Calculated properties

formula  space group  case  theory  result  observed
cubic aluminum monophosphide  -  -  DFT-r2SCAN  cell volume per atom 20.5 Å³/atom  -
VYO₃  Pnma  -  DFT-PBE  largest site-resolved magnetic moment 1.47 Bohr magnetons; volume magnetization μ_0M 0.41 T; unsigned degree of spin polarisation at E_F 100 %; magnetic energy difference ΔE = E_other − E_FM (lowest-energy other order) 10 meV per magnetic atom  ordered moment = 1.72 μB (low-temperature perovskite phase (below 75 K), single crystal, for V, neutron diffraction magnetic refinement)
CdHg₂  I4/mmm  wavelength: 413, thickness: 10  DFT-r2SCAN  ⟨σ_abs⟩/V over the 400–700 nm band for a small sphere in H₂O 13.3 μm² per μm³; ⟨σ_abs⟩/V over the 700–1350 nm band for a small sphere in H₂O 2.9 μm² per μm³; average interband ε_2 from 800 to 2500 nm 37.7  -
PbSb2O6-type calcium metaantimonate  P3̄1m  -  DFT-PBEsol  lattice constant a 5.270 angstrom; lattice parameter c 5.025 angstrom; mass per unit volume 5.215 g cm⁻³; average distance from each atom to its closest neighbor 2.048 angstrom  a = 5.241, c = 5.022 Å